First-principles data

formula	symmetry	case	expt.	theory	remark	result
Fe$_2$O(SO$_4$)$_2$·8H$_2$O	P$\bar{1}$	-	-	r2SCAN+U+rVV10	-	volume per atom 10 Å^3/atom
Ca$_2$PdCuAl$_4$	Amm2	neutral Ca-site vacancy (next to 10 Al and 3 Pd), 32-atom cell	-	DFT-PBEsol	-	density of states within about 0.4 eV of the Fermi energy 0.414 states/eV per atom
C$_8$H$_{16}$Br$_4$S$_4$Sn	Cmcm	-	-	r2SCAN+rVV10	-	modulus of rigidity (G) 8.5 GPa; E 21.5 GPa; transverse contraction ratio 0.26; D$_{calc}$ 2.67 g/cm^3; hydrostatic bulk modulus 14.1 GPa; universal anisotropic index 1.7
Zr$_2$Nb$_3$Co$_4$CuSn$_5$	I$\bar{4}$m2	temperature: 300	-	DFT (r2SCAN)	-	phonon thermal conductivity along the c axis at 300 K from r2SCAN Boltzmann transport calculations 7.70 W/(m·K)
ThPSe	P4/nmm	-	-	DFT (r2SCAN)	-	g(E$_F$) 0.20 per eV per atom
ScCoPt$_2$	P4/mmm	-	-	DFT (r2SCAN)	-	closest Co–Pt contact distance 2.75 Å; closest Sc–Pt contact distance 2.75 Å
glassy Zn$_{0.2}$Sn$_{0.2}$O$_{0.6}$	-	H at the O position, mean over sites, Fermi level at the valence band's top, against H2 molecules and O2 molecules	-	DFT (r2SCAN)	the same calculation in HSE06 failed its lab check; a learned potential made the glass	defect formation enthalpy in charge state +1 1.84 eV; defect formation enthalpy in charge state -1 5.44 eV
Pd$_8$In$_2$Al	Immm	-	-	DFT (r2SCAN)	-	R at λ = 450 nm 54 %; R at λ = 550 nm 60 %; R at λ = 633 nm 64 %; R at λ = 650 nm 65 %
Y$_2$MnCoSi$_2$C (001) surface	Cm	terminated by YSi over Co and, on the other side, terminated by YSi over Mn	-	DFT (r2SCAN)	-	mean specific surface energy 1.32 J/m²; mean direction-averaged surface stress (tensile positive) 1.6 N/m
chalcopyrite-type CuPN$_2$	-	-	-	DFT (LDA)	-	calculated band-gap energy 1.9 eV
Ca$_2$Ag$_3$ZnAl$_4$	P$\bar{4}$m2	-	-	DFT (r2SCAN)	-	ħω_p 6.12 eV; Fermi velocity v$_F$ (rms) 8.28 ×10⁵ m/s; product of electrical resistivity ρ and carrier mean free path λ 11.2 ×10⁻¹⁶ Ω m²; minimum plasma frequency 5.71 eV; ħω_p (max) 6.32 eV; ρλ product along the best axis 10.2 ×10⁻¹⁶ Ω m²
N	R$\bar{3}$c	-	N2 (Pa-3): electronic permittivity = 1.51 (11 K, THz pulsed spectroscopy and FTIR); N2 (solid): refractive index = 1.22 (4 K)	r2SCAN+rVV10 shifted to the HSE06 gap	-	zero-frequency electronic refractive index 1.36; optical dielectric constant 1.84; index of refraction n for 589 nm light 1.36; zero-frequency electronic birefringence Δn(0) 0.060; 589 nm birefringence 0.062; V-number 80